DFT results

delafossite CuInO2 [R-3m]; DFT-PBEsol; S at 298.15 K 96.92 J/(mol K)
RbNi₂S₂ [I4/mmm], double counting: fixed, kelvin: 600; PBEsol+DMFT at 600 K with a fixed double counting; magnetic-ion contribution to the states at the poorer edge of the DMFT gap (0 if there is no gap or a wide band sets it) 0.0 %; electronic heat capacity coefficient by DMFT 30.5 mJ/(mol K²)
V14RuAs [Pm-3m]; PBEsol, quasi-harmonic to first order, at constant pressure, with the electrons' part, if any; constant-pressure heat capacity at 300 K calculated with PBEsol 382 J/(mol K)
PbSnSeTe [R3m]; DFT-PBEsol; wavenumber of the lowest-lying optical phonon at the Brillouin zone centre (negative if imaginary) 41.76 cm-1; isotropically averaged linear thermal expansion coefficient (TEC) at 300 K 19.08 ×10⁻⁶ K⁻¹; Grüneisen parameter at 300 K 2.079; constant-pressure heat capacity (Cp) at 300 K 101.88 J/(mol K); S at 298.15 K 201.96 J/(mol K)
NbWB₂ [Amm2]; PBEsol, quasi-harmonic to first order, at constant pressure; constant-pressure heat capacity at 300 K calculated with PBEsol 75.6 J/(mol K)
Li2TiTeO6 [R3]; a learned potential, harmonic, on a structure that the potential relaxed and DFT didn't; upper-to-lower edge frequency ratio of the lowest phonon band gap (machine-learning potential, 1 if no gap) 1.05; zero-point energy from a machine-learned potential 77.5 meV/atom; S_vib (298 K, MLIP) 147 J/(mol K)
Ca3Al2Ge4O14 [C2]; a learned potential, harmonic, on a structure that the potential relaxed and DFT didn't; upper-to-lower edge frequency ratio of the lowest phonon band gap (machine-learning potential, 1 if no gap) 1.02; zero-point energy from a machine-learned potential 77.8 meV/atom; S_vib (298 K, MLIP) 391 J/(mol K)
Tm₄IrHg₃ [P4/mmm]; a learned potential, quasi-harmonic to first order, at constant pressure, on a structure that the potential relaxed and DFT didn't; heat capacity at constant pressure at 300 K by a learned potential 201.6 J/(mol K)
rock-salt ZnO [Fm-3m], at 3 GPa; PET-OMAD-S (machine-learned potential); isotropically averaged linear thermal expansion coefficient (TEC) at 300 K 14.55 ×10⁻⁶ K⁻¹; Grüneisen parameter at 300 K 2.330; constant-pressure heat capacity (Cp) at 300 K 44.16 J/(mol K); S at 298.15 K 47.00 J/(mol K); vs observed: ZnO (Fm-3m): linear thermal expansion coefficient = 15.9 10⁻⁶/K (nanostructure, 298 K, X-ray powder diffraction); ZnO (P63mc) at ambient pressure: standard entropy = 43.64 J/(mol K) (single crystal, 298.15 K, calorimetry); ZnO (hexagonal, P63mc) at ambient pressure: heat capacity = 40.2 J/(mol K) (single crystal); ZnO (zincite, P63mc) at ambient pressure: Grüneisen parameter = 0.814 (298 K)
LiCu2Ge [Fm-3m]; DFT-PBEsol; wavenumber of the lowest-lying optical phonon at the Brillouin zone centre (negative if imaginary) 127.2 cm-1; isotropically averaged linear thermal expansion coefficient (TEC) at 300 K 20.85 ×10⁻⁶ K⁻¹; Grüneisen parameter at 300 K 2.119; constant-pressure heat capacity (Cp) at 300 K 94.52 J/(mol K); S at 298.15 K 128.64 J/(mol K)
CsRb₂SiF₇ [P4/mbm], element: Rb; a learned potential, harmonic, on a structure that the potential relaxed and DFT didn't; upper-to-lower edge frequency ratio of the lowest phonon band gap (machine-learning potential, 1 if no gap) 1.13; zero-point energy from a machine-learned potential 51.7 meV/atom; S_vib (298 K, MLIP) 328 J/(mol K); centroid of the Rb partial VDOS from a machine-learned force field (MLFF) 87 cm-1; one-dimensional root-mean-square displacement of rubidium at 298 K (MLIP) 0.129 angstrom
Tl₃Co₄F₁₃ [I4/mmm]; PET-OMat, harmonic (on a structure that the potential relaxed and DFT didn't); upper-to-lower edge frequency ratio of the lowest phonon band gap (machine-learning potential, 1 if no gap) 1.11; zero-point energy from a machine-learned potential 36.6 meV/atom; S_vib (298 K, MLIP) 650 J/(mol K); constant-volume heat capacity C_V at 298 K (MLIP, harmonic approximation) 454 J/(mol K)